Task: estimate the r2SCAN meta-GGA result for Hf4BN2 (Cmcm).
Answer: principal component of the electric field gradient at the boron site -0.85 ×10²¹ V/m², B quadrupolar asymmetry parameter η_Q 0.99, B quadrupolar coupling constant C_Q (absolute value) 0.838 MHz, highest NQR transition frequency for B 0.482 MHz, principal component of the electric field gradient at the nitrogen site -1.01 ×10²¹ V/m² and N quadrupolar asymmetry parameter η_Q 0.36

Q: What does r2SCAN meta-GGA give for La3MgCo (Pm-3m)?
A: The average partial charge on lanthanum by Bader partitioning is 0.81 e, the average partial charge on magnesium by Bader partitioning is -1.06 e and the average partial charge on cobalt by Bader partitioning is -1.38 e.

Q: What does HSE06 hybrid DFT give for the Sb_i defect in Al2AsSb (I-42d) (remark: further charges may be stable)?
A: The (3+/1+) CTL above the VBM is 0.24 eV and the (3+/1+) CTL below the CBM is 1.59 eV.

Q: What does r2SCAN+SOC give for Ag3VSe3S (R3m) (remark: The undoped crystal's own electrons and holes change the coefficient by 10 μV/K or more up to 10¹⁸ per cm³ at 600 K and up to 10¹⁹ at 900 K, and the second set's often at heavier doping and lower temperature too. Those values hang on the gap, and on giving electrons and holes the same relaxation time. r2SCAN usually makes a gap too narrow. HSE06 gives these bands a gap of 1.53 eV)?
A: The intrinsic a-axis conductivity per unit relaxation time (σ_a/τ) at T = 600 K is 0.012 ×10¹⁸ per Ω m s, the intrinsic a-axis conductivity per unit relaxation time (σ_a/τ) at T = 900 K is 0.25 ×10¹⁸ per Ω m s, the intrinsic c-axis conductivity per unit relaxation time (σ_c/τ) at T = 600 K is 0.013 ×10¹⁸ per Ω m s and the intrinsic c-axis conductivity per unit relaxation time (σ_c/τ) at T = 900 K is 0.27 ×10¹⁸ per Ω m s.

Task: estimate the r2SCAN+U shifted to the HSE06 gap result for Li3Mo(PO4)2 (C2/m).
Answer: photon energy hν at the 1 per micron onset of direct absorption 4.27 eV, calculated onset energy in excess of the band gap E_g 0.24 eV, photon energy hν at the 10 per micron onset of direct absorption 4.40 eV, α_direct at λ = 589 nm 0.00 per μm and maximum theoretical PV efficiency for a 0.5-micrometer-thick absorber (direct absorption only) 0.0 %

Q: What does LAK give for Ca2O7Ta2 (Fd-3m) (under an applied pressure of 5 GPa)?
A: The V/N is 13 Å³ per atom.
When Ca2O7Ta2 (Fd-3m) at ambient pressure is measured, the volume is 12.67 Å³/atom (diffraction).

Q: What does r2SCAN meta-GGA give for Sc2NbWC3H (R3m)?
A: The ΔE_f is -0.6 eV/atom.

Q: What does r2SCAN+rVV10 give for LaTeS (P4/nmm)?
A: The unscreened free-carrier plasma energy ħω_p is 5.35 eV, the minimum Drude plasma frequency over polarization directions is 1.28 eV, the lowest plasmon energy ħω_pl is 11.22 eV, the total solar absorptance of an opaque surface is 49 % and the hyperbolic bandwidth is 1.51 eV.

Task: estimate the r2SCAN meta-GGA result for Au3PtZn8 (Fmmm).
Answer: unscreened free-carrier plasma energy ħω_p 7.47 eV, minimum Drude plasma frequency over polarization directions 6.33 eV, lowest plasmon energy ħω_pl 11.51 eV, −ε′/ε″ (633 nm) 1.5, total solar absorptance of an opaque surface 20 % and luminous transmittance of a 10 nm thick film 29 %

Task: estimate the DFT (PBEsol) result for Ca2Ga3Ru (R-3m).
Answer: V/N 18 Å³ per atom

Task: estimate the HISS result for AgCu4U (F-43m) (remark: not the ground state).
Answer: magnetic moment per atom 0.3 Bohr magnetons per atom

Task: estimate the r2SCAN+rVV10 with HSE06 band edges result for Cmc21 Ge2ON2(110) on P63/mmc WS2(0001).
Answer: valence-band edge of the film above that of the substrate -1.90 eV and conduction-band edge of the film above that of the substrate 1.05 eV